DFT (r2SCAN) predicts that pyrite-type GeN2 (Pa-3) has a shear modulus of 250 GPa, a Young's modulus of 574 GPa, a Poisson ratio of 0.15, a density of 6.53 g/cm³, a hydrostatic bulk modulus of 274 GPa and a universal anisotropy index of 0.10. Measurements on it find a bulk modulus of 284 GPa.

DFT (r2SCAN) gives Sc6Sn2CN (P4/mmm) a states at the Fermi level of 0.54 per eV per atom.

PET-OMAD-S (machine-learned potential) gives Cd3ZnSeTe3 (Pmm2) a lowest optical phonon at the zone centre (negative if imaginary) of 34.64 cm⁻¹, a mean lattice thermal conductivity at 300 K of 4.701 W/(m K) and a mean lattice thermal conductivity at 300 K with a single isotope of each element of 4.769 W/(m K).

r2SCAN+rVV10 predicts that MgCdTeSe (I212121) has a calculated least direct gap of 1.80 eV and a calculated band gap with spin-orbit coupling of 1.58 eV.

DFT (r2SCAN) predicts that ZrFeP (Pnma) has a mean on site force constant (Zr) of 202 N/m, a mean on site force constant (Fe) of 128 N/m and a mean on site force constant (P) of 192 N/m.

PBEsol+DMFT at 600 K with a fixed double counting, paramagnetic gives V8Mn2Fe (C2/m) a paramagnet's gap by DMFT of 0.0 eV, a mass enhancement by DMFT of 1.24, an electronic heat capacity coefficient γ by DMFT, per formula unit of 21.0 mJ/(mol K²), a largest instantaneous local moment along one axis by DMFT of 1.91 μB and a paramagnet's largest lasting local moment along one axis by DMFT of 0.17 μB.

DFT (r2SCAN) predicts that a neutral V(O) center in russellite Bi2WO6 (site 4a at 0.24 0.5 0.78, O-rich) has a unrelaxed formation energy of 4.18 eV and a change of net moment of 0.0 μB.

r2SCAN+U gives Ni2SiO4 olivine a gap slope with pressure of 9.0 meV/GPa, a calculated gap slope with log volume of -1.43 eV, a calculated least direct gap slope with log volume of -1.38 eV, a log moment slope with log volume of 0.05 and a hydrostatic bulk modulus of 160 GPa. Measurements on it find a bulk modulus of 165 GPa (olivine, single crystal, 298 K, adiabatic).

r2SCAN+rVV10 gives amorphous silicon magnesium oxide (Mg/(Si+Mg) = 0.14) (remark: a learned potential made the glass; this method failed its lab check; its conductivities tend to be low) a Allen-Feldman thermal conductivity at 300 K of 0.933 W/(m K) and a thermal diffusivity at 300 K of 0.534 mm²/s.

r2SCAN+rVV10 predicts that AlInAs2(112) (P-4m2) [zincblende (110)] covered by B6P(10-11) (R-3m) has a work of separation of 2.24 J/m², a shortest distance across of 2.11 Å and an interface dipole of 1.01 eV.

r2SCAN with spin–orbit coupling predicts that AgGaGeSe4 (I-4) has a undoped Seebeck coefficient with scattering by density of states (900 K) of -858 μV/K.

DFT (r2SCAN) gives Au3In2Sb2 (C2/m) an elastic constant (C11) of 115 GPa, an elastic constant (C12) of 52.5 GPa, an elastic constant (C13) of 56.4 GPa, an elastic constant (C22) of 108 GPa, an elastic constant (C23) of 64.9 GPa and an elastic constant (C33) of 104 GPa.

DFT (r2SCAN) predicts that In2S3 (Cc) has a r2SCAN gap without the coupling of 1.55 eV. Experiment gives In2S3 (β, I41/amd) a band gap of 2.0 eV (direct).

hybrid DFT (HSE06) predicts that the N(i)–Cl(C) complex in 4H-SiC (remark: Cl_C–N_i(+2) is lower with its parts further apart; N_i can rearrange into a lower defect) has a binding energy (positive if they attract) (Cl_C(+2) + N_i(0) → Cl_C–N_i(+2)) of 1.12 eV.

DFT (r2SCAN) predicts that LaNiAg (Cmcm) has a plasma energy of 3.9 eV, a root mean square Fermi speed of 0.42 ×10⁶ m/s, a states of both spins at Fermi level of 0.73 per eV per atom, an electron phonon coupling lambda of 0.52, a transport electron phonon coupling of 0.51 and a phonon energy below which half of the transport coupling lies of 11 meV.

r2SCAN+rVV10 gives amorphous tin gallium zinc aluminum oxide (Ga/(Sn+Ga+Zn+Al) = 0.22, Zn/(Sn+Ga+Zn+Al) = 0.22, Al/(Sn+Ga+Zn+Al) = 0.17) (remark: a learned potential made the glass; this method failed its lab check; its conductivities tend to be low) a Allen-Feldman thermal conductivity (600 K) of 0.954 W/(m K).